Within r²SCAN, SnZnSm in P6₃/mmc, hexagonal is found to have a calculated density of 7.72 g cm⁻³, a formation energy with respect to competing phases of -82 meV atom⁻¹ and a N(E_F) of 0.17 per eV per atom. Within r2SCAN+D4, HfO₄Se in C2/c, monoclinic is found to have a formation enthalpy of -2.32 eV/atom. CuErP₂ in Pnma, orthorhombic was studied in r²SCAN (remark: metallic, and in good metals electrons carry most of the heat), where its K/G equals 1.57, its longitudinal wave velocity equals 5.24 km/s, its transverse sound velocity equals 3.08 km/s, its average acoustic velocity equals 3.41 km/s, its Debye temperature equals 399 K and its lower limit of lattice thermal conductivity equals 0.98 W/mK. Within r²SCAN, Ga₄MgBa₃ in Pmmn, orthorhombic is found to have a main component V_zz of the EFG tensor at Mg of 2.02 ×10²¹ V/m², a (V_xx − V_yy)/V_zz at the Mg site of 0.65, an absolute value of eQV_zz/h at the magnesium nucleus of 9.74 MHz and a highest Mg NQR frequency of 2.73 MHz. C₈H₁₁Cl₂CuN₂ in P-1, triclinic was studied in r2SCAN+rVV10 shifted to the HSE06 gap, where its n_∞ equals 1.80, its ε_∞ equals 3.23, its 589 nm refractive index equals 1.84, its long-wavelength birefringence equals 0.286, its birefringence at 589 nm equals 0.319 and its Abbe value equals 23. Within r²SCAN, FeCeH₅ in Immm, orthorhombic is found to have a ħω_p (intraband, unscreened) of 2.28 eV, a minimum unscreened plasma energy over polarizations of 0.25 eV, a lowest plasmon energy of 13.15 eV, an interband threshold energy E_ib of 0.66 eV, a solar absorptivity of the opaque material of 68 % and a daylight transmittance of a 10 nm film of 55 %. Sn₂MgI₆ in C2/m, monoclinic was studied in rev-vdW-DF2, where its m_e* equals 0.42 m₀. Within HSE, interstitial Cd in MgCd3Te4 in I-42m (remark: further charges may be stable) is found to have an ε(+2/+1) − E_v of 1.55 eV, an E_c − ε(+2/+1) of 0.46 eV, an ε(+1/0) − E_v of 1.74 eV and an E_c − ε(+1/0) of 0.27 eV. ScTa(PO4)2(SO4) in Cc was studied in HSE, where its calculated smallest direct band-gap energy E_g,dir equals 4.93 eV, its calculated E_g^SOC equals 4.88 eV and its calculated direct gap E_g,dir with spin-orbit coupling included equals 4.88 eV. Within r²SCAN, the RuNi₈ (110) surface in I4/mmm, tetragonal is found to have a work function Φ of 4.76 eV. Within r²SCAN, Pb₂Sc₄O in I4/mmm, tetragonal is found to have a bulk modulus K of 86 GPa. Within r2SCAN+rVV10 with HSE06 band edges, a film of GeO₂(100) [P4₂/mnm] on Bi₄Si₃O₁₂(110) [I-43d] is found to have a VBO (GeO₂ − Bi₄Si₃O₁₂) of -1.06 eV. CeVO4 in I41/amd was studied in optB86b-vdW, where its unit-cell edge length a equals 7.308 Å and its cell length c equals 6.452 Å. As measured, it has a = 7.383, c = 6.485 Å (zircon). Within r2SCAN+rVV10, InNaSb₂ in P-42₁m, tetragonal is found to have a net magnetization of 0.00 μB per atom. AgY₆Te₃Se₂ in C2/m, monoclinic was studied in r2SCAN+rVV10, where its wavelength of the reflectance dip equals 420 nm and its reflectivity at the dip wavelength equals 21 %. TiSnH₆ in Fm-3m, cubic was studied in optB86b-vdW, where its electronic density of states near the Fermi level (within about 0.2 eV) equals 0.928 states/eV per atom, its spin polarization near the Fermi level equals 83.91 % and its maximum site-projected spin moment equals 1.264 μ_B. Cs2Cu2NbTe4 in C222 was studied in r2SCAN+rVV10, where its net magnetization equals 0.00 μB per atom. Within HSE, BiLiI₄ in P2/m, monoclinic is found to have a calculated band gap of 2.43 eV. HgPbBaO₂Br₂ in Cm, monoclinic was studied in r2SCAN+rVV10, where its modulus of elasticity in shear equals 16.5 GPa, its Young's modulus (Y) equals 43.3 GPa, its Poisson ratio (ν) equals 0.31, its calculated density equals 7.13 g cm⁻³, its modulus of hydrostatic compression equals 37.6 GPa and its universal anisotropy index A^U equals 0.52. Within r²SCAN, AlB2-type CaSi2 in P6/mmm is found to have a volume per atom of 20.4 Å3/atom. Experiment gives CaSi2 (P-3m1) a volume of 22.25 Å³/atom (diffraction). Within GGA-PBEsol, Sn₄Ge₇Si in P3m1, trigonal (biaxially strained by -2% in the (0001) plane) (remark: doubtful) is found to have an energy difference ΔE with respect to the unstrained lattice of 8.679 meV atom⁻¹. Ag₂LiSbS₄ in I-4, tetragonal (+0.5% strain applied along the [110] axis) was studied in SOGGA11, where its volume per atom equals 25.8 Å3/atom. K3Nd2SbTe6 in C2/m was studied in r2SCAN+rVV10, where its electron effective mass for density of states calculations equals 3.3 m₀, its conduction-band effective DOS at 300 K equals 1.5e+20 cm^-3, its energy of the next conduction band above the lowest one equals 0.06 eV, its m_h equals 1.5 m₀, its hole DOS effective mass equals 5.1 m₀ and its effective valence band density of states (300 K) equals 2.9e+20 cm^-3. Within HSE, TiBaF₅ in C2/c, monoclinic is found to have a calculated smallest direct band-gap energy E_g,dir of 3.61 eV.